DFT results

Calculations on Ta4Pt (Fmmm) with DFT (r2SCAN) yield an average volume per atom of 17 Å³ per atom.

Calculations on TlPuVCl6 (P-31c) with r2SCAN+U+rVV10 yield an average volume per atom of 30 Å³ per atom.

With DFT (r2SCAN), we obtain for rhombohedral CoAuTe2 (R-3m, no. 166) an average volume per atom of 24 Å³ per atom.

With DFT (PBEsol), we obtain for Mg2AsCl (P4/mmm) an average volume per atom of 20 Å³ per atom.

Calculations on tetragonal Mg2TiAl (P4/mmm, no. 123) with SG4 yield an average volume per atom of 18 Å³ per atom.

With DFT (r2SCAN), we obtain for rhombohedral Na4Mn3TaS8 (R-3m, no. 166) an average volume per atom of 19 Å³ per atom.

Calculations on trigonal TiMoSi2C4 (P3m1, no. 156) (at 16 gigapascals) with r2SCAN+SOC yield an average volume per atom of 11 Å³ per atom.

With DFT (r2SCAN), we obtain for tetragonal Rh3IrAl4 (P4/mmm, no. 123) an average volume per atom of 13 Å³ per atom.

With r2SCAN+SOC, we obtain for trigonal AgPd (P3m1, no. 156) an average volume per atom of 16 Å³ per atom.

In experiments on VTe2 (C2/m), the volume is 24.47 Å³/atom (diffraction). Calculations on VTe2 (C2/m) with r2SCAN+rVV10 yield an average volume per atom of 26 Å³ per atom.

Calculations on monoclinic Hf2ON2 (P21/c, no. 14) with DFT (r2SCAN) yield an average volume per atom of 12 Å³ per atom.

Calculations on orthorhombic CaMg6Ga6 (Immm, no. 71) with DFT (r2SCAN) yield an average volume per atom of 20 Å³ per atom.

With rMS-RPBEl, we obtain for orthorhombic Ti5Mg3 (Cmmm, no. 65) an average volume per atom of 19 Å³ per atom.

Calculations on trigonal ScAl2B5N8 (P3m1, no. 156) with r2SCAN+D3(BJ)-ATM yield an average volume per atom of 11 Å³ per atom.

With hybrid DFT (HSE06), we obtain for monoclinic Cs2HfF4Br2 (C2/m, no. 12) (remark: doubtful: it relaxed to a cell whose proportions differ from the given one's by over 8%) an average volume per atom of 30 Å³ per atom.

With r2SCAN+rVV10, we obtain for orthorhombic Al5Sb3Te3 (Pmm2, no. 25) an average volume per atom of 31 Å³ per atom.

Calculations on hexagonal RbCuSc2O4 (P-6m2, no. 187) with hybrid DFT (HSE06) yield an average volume per atom of 14 Å³ per atom.

With r2SCAN+U, we obtain for monoclinic Zn2Ta2VO8 (C2/c, no. 15) an average volume per atom of 11 Å³ per atom.

Calculations on monoclinic BiSbS3 (C2/m, no. 12) with HSE06+D3 yield an average volume per atom of 26 Å³ per atom.

Calculations on tetragonal Sm10Au3As8O10 (I4/m, no. 87) with DFT (r2SCAN) yield an average volume per atom of 19 Å³ per atom.

Calculations on La3AgSi2 (Pnma) with DFT (r2SCAN) yield an average volume per atom of 28 Å³ per atom.

With DFT (r2SCAN), we obtain for cubic Zr3Rh4Al8 (Fm-3m, no. 225) an average volume per atom of 16 Å³ per atom.

With r2SCAN+D3(BJ)-ATM, we obtain for trigonal In6NP2As3 (P3m1, no. 156) ((0001) biaxial strain, ε = -2%) an average volume per atom of 24 Å³ per atom.

Calculations on tetragonal V2AgAl (P4/nmm, no. 129) with DFT (r2SCAN) yield an average volume per atom of 15 Å³ per atom.